1. Ti10TaNb (C2/m), +3.6% biaxial strain in the (001) plane: HSE06 volume 17.8 Å³ per atom
2. Cs$_2$Pd$_3$S$_4$ (Fmmm): HSE06 volume 27.6 Å³ per atom; vs observed: Cs2Pd3S4 (C2/m): volume = 25.94 Å³/atom (diffraction)
3. Ca$_4$TeSI$_2$ (P2/m): r²SCAN volume 30.1 Å³ per atom
4. Li3NbS2Se2 (Cmm2), -1.6% biaxial strain in the (100) plane: SOGGA volume 27.5 Å³ per atom
5. Sr2Cu(AsO4)2 (C2/m): r²SCAN volume 15.4 Å³ per atom
6. K$_2$FeRuO$_6$ (R$\bar{3}$m): r²SCAN volume 11.6 Å³ per atom
7. NbNO$_2$F$_6$ (C2/m): SevenNet-l3i5+D3(BJ) (machine-learned potential) (remark: doubtful: it relaxed to a cell whose proportions differ from the given one's by over 8%) volume 15.3 Å³ per atom
8. Pd$_2$Ni$_2$In$_2$BiSb (Pm): PBEsol volume 18.9 Å³ per atom
9. NaLiAgP (F$\bar{4}$3m): PET-MAD-S 1.6 (machine-learned potential) volume 16.4 Å³ per atom
10. zinc blende InSb, +1.2% axial strain in the [001] direction: WC volume 34.7 Å³ per atom; vs observed: unstrained InSb (F-43m): volume = 33.98 Å³/atom (diffraction)
11. tetragonal C2 Mn2 Y1 (I4/mmm, tetragonal), no spin: r²SCAN volume 11.5 Å³ per atom
12. Ba$_5$Sr$_2$Zn (Pbam): r²SCAN volume 55.3 Å³ per atom